First-principles data

Q: What does r²SCAN give for LaPdPtSi (space group P4/nmm)?
A: The field gradient Vzz (La) is 1.41 ×10²¹ V/m², the field gradient's asymmetry (La) is 0.00, the quadrupole coupling size (La) is 7.02 MHz, the highest NQR line (La) is 1.50 MHz and the field gradient's asymmetry (Si) is 0.00.

Task: estimate the HSE result for tetragonal AuLaOSe (space group P4bm, no. 100).
Answer: calculated band gap 2.04 eV

Task: estimate the r2SCAN+rVV10 result for orthorhombic AgGdBaPo3 (space group Cmcm, no. 63).
Answer: net moment 0.00 μB/atom

Q: What does r²SCAN give for orthorhombic AgMgCa (space group Pnma, no. 62)?
A: The shear modulus is 16.8 GPa, the Young's modulus is 44.4 GPa, the Poisson ratio is 0.32, the density is 3.84 g/cm³, the hydrostatic bulk modulus is 41.8 GPa and the universal anisotropy index is 1.4.

Q: What does r2SCAN+rVV10 give for monoclinic InTeSe3 (space group P21/m, no. 11)?
A: The energy of formation is -0.28 eV/atom.

Q: What does r2SCAN+U give for NbVO4 (space group P21/c)?
A: The Neel temperature is 87 K, the mean field temperature is 128 K, the Curie Weiss temperature is 92 K, the magnon bandwidth is 62 meV, the fastest magnon speed is 5.0 km/s and the slowest magnon speed is 3.5 km/s.

Q: What does r²SCAN give for orthorhombic SnCo2Hf2 (space group Cmmm, no. 65)?
A: The quadrupole coupling size (Co) is 78.2 MHz, the highest NQR line (Co) is 16.6 MHz, the field gradient Vzz (Sn) is -22.2 ×10²¹ V/m² and the field gradient's asymmetry (Sn) is 0.66.

Q: What does HSE give for β′-NiLiPO4?
A: The sizes of the largest moments within atomic spheres (Ni) is 1.74 μB.
Measurements on NiLiPO4 (olivine, Pnma) find an ordered moment of 2.2 μB (for Ni).

Q: What does r2SCAN+rVV10 give for the (11-1) surface of NbSeBr3 (space group P2/c)?
A: The surface energy is 0.21 J/m2.

Task: estimate the r²SCAN result for trigonal BiRb3Sb2O6 (space group P-3m1, no. 164).
Answer: quadrupole coupling size (Sb) 392 MHz, highest NQR line (Sb) 118 MHz, field gradient Vzz (O) 10.0 ×10²¹ V/m², field gradient's asymmetry (O) 0.09, quadrupole coupling size (O) 6.19 MHz and highest NQR line (O) 1.85 MHz

Task: estimate the r2SCAN+rVV10 result for CrSeCl (space group Pmmn).
Answer: barrier to sliding 6.32 meV/Å²

Task: estimate the r²SCAN result for Ti4GeN3 (space group P63/mmc).
Answer: highest phonon frequency 594 cm-1, mean phonon frequency 352 cm-1, Debye temperature of the mean phonon frequency 676 K, widest phonon gap 138 cm-1, zero point energy 65.6 meV/atom and isochoric specific heat at 298 K 0.504 J/(g K)

Task: estimate the r²SCAN result for monoclinic CuSrRaO3 (space group C2/m, no. 12).
Answer: calculated least direct gap 1.04 eV and calculated band gap with spin-orbit coupling 1.04 eV

Q: What does r2SCAN+rVV10 give for Sr2SnS4 (space group P21/m)?
A: The density is 3.76 g/cm³.
Experimentally, Sr2SnS4 (orthorhombic) has a density of 3.76 g/cm³ (calculated from X-ray cell).

Task: estimate the GGA-PBEsol result for rhombohedral Mo3NbZr2 (space group R-3m, no. 166).
Answer: volume 18.2 Å³/atom

Q: What does HSE give for defect chalcopyrite Al2CdTe4?
A: The electronic permittivity is 6.97, the refractive index is 2.64, the birefringence is 0.002, the reflectance below the gap is 0.203 and the electronic polarisability is 35.9 Å³ per formula unit.